{"formula": "PbAt2", "sg": "#186", "xc": "DFT-HSE06", "calculated direct band gap [eV]": 2.10, "calculated band gap with SOC [eV]": 0.75, "calculated spin-orbit-corrected direct band-gap energy [eV]": 0.75}
{"formula": "Bi2RuO6", "sg": "C2/m", "xc": "DFT-HSE06", "calculated direct band gap [eV]": 1.38}
{"formula": "Si3H4", "sg": "I-4m2", "case": "no spin", "xc": "DFT-r2SCAN", "calculated direct band gap [eV]": 2.70}
{"formula": "Mn6O7F5", "sg": "#8", "xc": "DFT-HSE06", "calculated direct band gap [eV]": 3.00}
{"formula": "ScAlO3", "sg": "#148", "experimental value": "ScAlO3 (perovskite, Pnma): density 4.28 g/cm³", "xc": "DFT-HSE06", "calculated direct band gap [eV]": 6.49, "D_calc [g/cc]": 3.99, "formation energy ΔEcp relative to the most competing phases [meV per atom]": 71}
{"formula": "In2PoS2", "sg": "#109", "xc": "DFT-HSE06", "calculated direct band gap [eV]": 2.08, "calculated band gap with SOC [eV]": 1.69, "calculated spin-orbit-corrected direct band-gap energy [eV]": 1.71}
{"formula": "CaLaMo2O6", "sg": "#6", "xc": "r2SCAN+U", "calculated direct band gap [eV]": 1.32}
{"formula": "Co3O3(PO4)", "sg": "#160", "xc": "r2SCAN+U", "calculated direct band gap [eV]": 1.64}
{"formula": "NaMg2CoH8", "sg": "#164", "xc": "DFT-r2SCAN", "calculated direct band gap [eV]": 2.83}
{"formula": "Na3NiO3", "sg": "P-1", "xc": "DFT-HSE06", "calculated direct band gap [eV]": 3.19}
{"formula": "K3SmAs2S8", "sg": "C2/c", "experimental value": "band gap 2.2 eV (UV/vis/NIR spectroscopy)", "xc": "BLYP", "remark": "4f levels left out", "calculated direct band gap [eV]": 1.68}
{"formula": "Rb3KAg2As2", "sg": "#6", "xc": "DFT-HSE06", "calculated direct band gap [eV]": 1.81, "calculated band gap with SOC [eV]": 1.80}
{"formula": "Cs2Pb2NpS6", "sg": "#12", "xc": "DFT-HSE06", "calculated direct band gap [eV]": 1.46}
{"formula": "AgC3O2N4H3", "sg": "#2", "xc": "GW (G0W0 from r2SCAN)", "calculated direct band gap [eV]": 5.74, "quasiparticle weight at the valence band maximum": 0.77, "quasiparticle weight at the conduction band minimum": 0.80, "calculated band gap with SOC [eV]": 5.61, "calculated spin-orbit-corrected direct band-gap energy [eV]": 5.70}
{"formula": "Ba2HfIrO6", "sg": "#166", "xc": "DFT-HSE06", "calculated direct band gap [eV]": 1.24}
{"formula": "Li3DyEr2S6", "sg": "#12", "xc": "DFT-HSE06", "remark": "4f levels left out", "calculated direct band gap [eV]": 3.42}